Calculated properties

TaPt [Cmcm] by r2SCAN meta-GGA → length of lattice vector a 2.802 Å, unit-cell edge length b 10.37 Å, c-axis length 4.572 Å, ρ_calc 18.81 g/cm3, mean NN distance 2.723 Å
W2As3 [C2/m] by r2SCAN meta-GGA → length of lattice vector a 13.34 Å, unit-cell edge length b 3.326 Å, c-axis length 9.611 Å, ρ_calc 11.24 g/cm3, mean NN distance 2.519 Å, β (conventional cell) 124.8 ° [measured: a = 13.322, b = 3.277, c = 9.593 Å (295 K, powder XRD, on the paper's own axes)]
Fe3Co2Pt7Ni2 [P4/mmm] by DFT (PBEsol) → length of lattice vector a 2.676 Å, c-axis length 25.62 Å
YSe2 [Immm] by r2SCAN meta-GGA → length of lattice vector a 4.013 Å, unit-cell edge length b 5.433 Å, c-axis length 13.61 Å, ρ_calc 5.523 g/cm3, mean NN distance 2.778 Å, average distance between each Se atom and its closest neighbour 2.753 Å
Ti2MoN3 [Immm], at 12 GPa by r2SCAN meta-GGA → length of lattice vector a 2.945 Å, unit-cell edge length b 4.213 Å, c-axis length 9.057 Å, ρ_calc 6.906 g/cm3, mean NN distance 2.078 Å, minimum first-shell distance around N 2.056 Å
PF3 [Ama2], (100) plane strained biaxially by +1.5% by HSE06+D3 → length of lattice vector a 7.952 Å, unit-cell edge length b 8.258 Å, c-axis length 4.540 Å, ρ_calc 1.960 g/cm3, mean NN distance 1.576 Å, minimum first-shell distance around P 1.575 Å
Ba4SnSiS8 [Pm] by r2SCAN meta-GGA → length of lattice vector a 6.906 Å, unit-cell edge length b 6.913 Å, c-axis length 8.908 Å, ρ_calc 3.930 g/cm3, mean NN distance 2.512 Å, β (conventional cell) 108.8 °
BeZn3SeTe3 [Cm] by HSE06 hybrid DFT → length of lattice vector a 15.43 Å, unit-cell edge length b 4.172 Å, c-axis length 7.229 Å, ρ_calc 5.367 g/cm3, mean NN distance 2.478 Å, β (conventional cell) 117.5 °
La2Ni4GaSi3 [P-4m2] by r2SCAN meta-GGA → length of lattice vector a 4.102 Å, c-axis length 9.725 Å
Ba2Mn2FeCoP4 [C222] by r2SCAN meta-GGA → length of lattice vector a 5.397 Å, unit-cell edge length b 12.35 Å, c-axis length 5.397 Å
Li2BeSnSe4 [I-4], at 1.5 GPa by HSE06 hybrid DFT → length of lattice vector a 5.765 Å, c-axis length 10.65 Å, ρ_calc 4.293 g/cm3, mean NN distance 2.332 Å, minimum first-shell distance around Sn 2.527 Å, maximum distance from Sn to its first-shell neighbors 2.527 Å
Fe3CoPtNi [P4mm] by DFT (PBEsol) → length of lattice vector a 2.650 Å, c-axis length 10.15 Å, ρ_calc 11.19 g/cm3, mean NN distance 2.482 Å
Ru7Pt [Fmm2], +2% [010] uniaxial strain by r2SCAN meta-GGA → length of lattice vector a 5.410 Å, unit-cell edge length b 8.770 Å, c-axis length 9.374 Å, ρ_calc 13.48 g/cm3, mean NN distance 2.674 Å, minimum first-shell distance around Ru 2.666 Å
CdAl2SnO6 [P-3m1] by r²SCAN+D3(BJ) → length of lattice vector a 3.155 Å, c-axis length 13.37 Å, ρ_calc 5.491 g/cm3, mean NN distance 1.905 Å, minimum first-shell distance around Al 1.695 Å, maximum distance from Al to its first-shell neighbors 1.885 Å
Hf2Te3 [P21/m] by r2SCAN meta-GGA → length of lattice vector a 7.306 Å, unit-cell edge length b 4.021 Å, c-axis length 10.02 Å, ρ_calc 8.630 g/cm3, mean NN distance 2.868 Å, β (conventional cell) 104.7 °
Hf4MoPd [P4/mmm] by r2SCAN meta-GGA → length of lattice vector a 3.344 Å, c-axis length 10.33 Å, ρ_calc 13.18 g/cm3, mean NN distance 2.859 Å, minimum interatomic distance 2.843 Å